First-principles data

Task: estimate the DFT-PBEsol result for potassium lanthanum sulfide (KLaS2) (space group R-3m) (biaxial ε_∥ = +3%, (0001) plane).
Answer: lattice constant a 4.369 Å, unit-cell edge length c 21.15 Å, crystallographic density D_x 3.450 g/cc, mean NN distance 2.998 Å, shortest K–neighbor distance in the first coordination shell 3.267 Å and maximum first-shell bond length around potassium 3.267 Å
Experiment gives unstrained KLaS2 (α-NaFeO2 type, R-3m) a = 4.264 Å (X-ray diffraction).

Task: estimate the DFT-PBEsol result for a substitutional phosphorus impurity at the tin site (next to 1 Si and 3 Sn) in tin silicide Sn2Si3 (space group C2/m) (1 of 12 replaced).
Answer: lattice constant a 7.117 Å, unit-cell edge length b 4.108 Å, unit-cell edge length c 17.11 Å, average of the 4 shortest interatomic distances from the doping site 2.477 Å and relative change in mean atomic volume -2.009 %

Q: What does DFT-PBEsol give for cubic perovskite VCaO3 (P = 2.5 GPa)?
A: The lattice constant a is 3.737 Å, the crystallographic density D_x is 4.424 g/cc, the mean NN distance is 2.023 Å and the average V-site bond length (6 nearest neighbors) is 1.868 Å.
As measured, VCaO3 (cubic perovskite, Pm-3m) at ambient pressure has a = 3.76 Å. As measured, VCaO3 (perovskite type, Pnma) at ambient pressure has a density of 4.291 g/cm³ (X-ray cell volume).

Task: estimate the DFT (r2SCAN) result for cubic rubidium selenide.
Answer: lattice constant a 8.052 Å, crystallographic density D_x 3.179 g/cc, mean NN distance 3.487 Å, shortest Rb–neighbor distance in the first coordination shell 3.487 Å and maximum first-shell bond length around rubidium 3.487 Å
Measurements on Rb2Se (Fm-3m) find a = 8.019 Å (diffraction) and a density of 3.22 g/cm³ (cubic, 298 K).

Q: What does DFT-PBEsol give for Ge substituting for P (4-fold site) in Cu4TiP2As2 (space group P4/mmm) (1 in 8)?
A: The lattice constant a is 3.554 Å, the unit-cell edge length c is 11.42 Å, the average of the 4 shortest interatomic distances from the doping site is 2.611 Å and the relative change in mean atomic volume is 0.918 %.

Task: estimate the r2SCAN+rVV10 result for PdTaNbSe6 (space group Cm) (+1.5% biaxial strain in the (001) plane).
Answer: lattice constant a 12.80 Å, unit-cell edge length b 3.433 Å, unit-cell edge length c 10.49 Å, crystallographic density D_x 6.907 g/cc, mean NN distance 2.530 Å and shortest Ta–neighbor distance in the first coordination shell 2.611 Å

Q: What does PBE+D3(BJ) give for P substituting for Se in HfSe2 (space group P-3m1) (under -1.5% of biaxial strain in the (0001) plane, 1 in 18)?
A: The lattice constant a is 3.660 Å, the unit-cell edge length c is 6.077 Å, the average of the 3 shortest interatomic distances from the doping site is 2.523 Å and the relative change in mean atomic volume is -0.603 %.

Task: estimate the DFT-PBE result for the lanthanum cobalt arsenide La2Co12As7 (space group P-6).
Answer: lattice constant a 9.437 Å and unit-cell edge length c 3.819 Å

Q: What does DFT-PBEsol give for the yttrium gallium oxide YGaO3 (space group C2/m)?
A: The lattice constant a is 13.25 Å, the unit-cell edge length b is 3.355 Å, the unit-cell edge length c is 6.109 Å, the crystallographic density D_x is 5.126 g/cc, the mean NN distance is 1.918 Å and the conventional unit cell angle β is 99.54 deg.

Task: estimate the DFT-PBEsol result for SrHg intermetallic (space group Pm-3m).
Answer: lattice constant a 3.924 Å, crystallographic density D_x 7.923 g/cc, mean NN distance 3.398 Å and average distance between Sr and its 8 nearest neighbours 3.398 Å
Experimentally, it has a = 3.93 Å (CsCl type).

Q: What does DFT-PBEsol give for the beryllium zinc sulfide BeZnS2 (space group P3m1) (uniaxial strain ε = +1% along [0001])?
A: The lattice constant a is 3.586 Å, the unit-cell edge length c is 6.014 Å, the crystallographic density D_x is 3.435 g/cc, the mean NN distance is 2.161 Å, the shortest Zn–neighbor distance in the first coordination shell is 2.274 Å and the maximum first-shell bond length around zinc is 2.313 Å.

Task: estimate the DFT-PBEsol result for 3C-silicon carbide.
Answer: lattice constant a 4.356 Å, crystallographic density D_x 3.222 g/cc, mean NN distance 1.886 Å, shortest Si–neighbor distance in the first coordination shell 1.886 Å and maximum first-shell bond length around silicon 1.886 Å
When SiC (F-43m) is measured, a = 4.35 Å (fcc) and the density is 3.2 g/cm³ (β, powder).

Q: What does DFT-PBEsol give for the strontium zinc nitride Sr2ZnN2 (space group I4/mmm)?
A: The lattice constant a is 3.826 Å, the unit-cell edge length c is 12.71 Å, the crystallographic density D_x is 4.793 g/cc, the mean NN distance is 2.102 Å, the shortest Sr–neighbor distance in the first coordination shell is 2.519 Å and the maximum first-shell bond length around strontium is 2.712 Å.
As measured, it has a = 3.857, c = 12.935 Å (diffraction).

Q: What does DFT-PBEsol give for CaF2-type platinum dialuminide (P = 4.5 GPa)?
A: The lattice constant a is 5.837 Å, the crystallographic density D_x is 8.316 g/cc, the mean NN distance is 2.528 Å, the shortest Pt–neighbor distance in the first coordination shell is 2.528 Å, the maximum first-shell bond length around platinum is 2.528 Å and the (V − V_0)/V_0 is -2.992 %.
In experiments on PtAl2 (Fm-3m) at ambient pressure, the density is 7.963 g/cm³ (X-ray). In experiments on PtAl2 (fluorite, Fm-3m) at ambient pressure, a = 5.91 Å (298 K).

Task: estimate the rev-vdW-DF2 result for carbon (C) (space group R-3m) (P = 1 GPa).
Answer: lattice constant a 2.463 Å, unit-cell edge length c 19.99 Å, crystallographic density D_x 2.280 g/cc, mean NN distance 1.422 Å, shortest C–neighbor distance in the first coordination shell 1.422 Å and maximum first-shell bond length around carbon 1.422 Å
Experimentally, C (lonsdaleite (hexagonal diamond), P63/mmc) at ambient pressure has a density of 3.51 g/cm³ (calculated density).

Task: estimate the DFT-PBEsol result for β-cristobalite silica (space group I-42d).
Answer: lattice constant a 5.002 Å, unit-cell edge length c 7.353 Å, crystallographic density D_x 2.169 g/cc, mean NN distance 1.621 Å, shortest O–neighbor distance in the first coordination shell 1.621 Å and maximum first-shell bond length around oxygen 1.621 Å
In the lab, it shows a = 5.07, c = 7.17 Å (β-cristobalite). In the lab, SiO2 (amorphous, fused quartz) shows a density of 2200 kg/m³ (298 K).